YMn2Pb2 (space group I4/mmm) / DFT-PBEsol (remark: not the ground state) / computed energy gap: 0.00 eV
α-bismuth octaborate / DFT-HSE06 / computed energy gap: 5.88 eV
CrMn15O32 (space group #12) / DFT-HSE06 / computed energy gap: 2.36 eV
GaIn3NAs3 (space group #160) / SOGGA / computed energy gap: 0.00 eV
Ni3GaAlGe (space group P-6m2) / DFT-PBEsol / computed energy gap: 0.00 eV
SbNTe (space group P21/c) / sX-LDA (remark: doubtful: the cell isn't fully relaxed) / computed energy gap: 0.90 eV
carbon disulphide (space group #62), under 1 GPa / r2SCAN+D3(BJ) / computed energy gap: 2.79 eV
BaCuAs2 (space group Cmcm) / HSE12 / computed energy gap: 0.00 eV
W7Se22 (space group #1) / DFT-HSE06 / computed energy gap: 1.83 eV
Al6PtNiRh4 (space group #139) / DFT-HSE06 / computed energy gap: 0.00 eV
SnK2As2S6 (space group #147) / DFT-HSE06 / computed energy gap: 1.94 eV; vs experimental value: band gap 1.89 eV (powder, diffuse reflectance)
MgAgLiCl4 (space group #74) / DFT-HSE06 / computed energy gap: 4.80 eV
Sc3SnO (space group Pm-3m) / DFT-r2SCAN / computed energy gap: 0.00 eV
Be2GeTe3 (space group #160) / DFT-HSE06 / computed energy gap: 1.10 eV
Zn3Sr4F14 (space group #189) / DFT-HSE06 / computed energy gap: 7.41 eV
CaPt3Ge (space group P4/nmm) / DFT-r2SCAN / computed energy gap: 0.00 eV
C7H10CuO10 (space group P-1) / DFT-HSE06 / computed energy gap: 4.17 eV
CdF2 (space group P42/mnm) / DFT-HSE06 / computed energy gap: 4.96 eV; vs experimental value: CdF2 (Fm-3m): band gap 8.0 eV (approximate)
PuLiBr5 (space group #15) / DFT-HSE06 / computed energy gap: 1.90 eV
FeNiCa2N2 (space group #47) / DFT-HSE06 / computed energy gap: 0.05 eV
CuAuWTe4 (space group P21/m) / DFT-HSE06 / computed energy gap: 0.00 eV
W2ZrS5Se (space group #8) / optB86b-vdW / computed energy gap: 0.00 eV
RbCs3Se2 (space group #69) / DFT-HSE06 / computed energy gap: 2.54 eV
NbBiSn2O6 (space group #146), under uniaxial strain of +4.5% in the [11-20] direction, other dimensions fixed / DFT-HSE06 / computed energy gap: 2.78 eV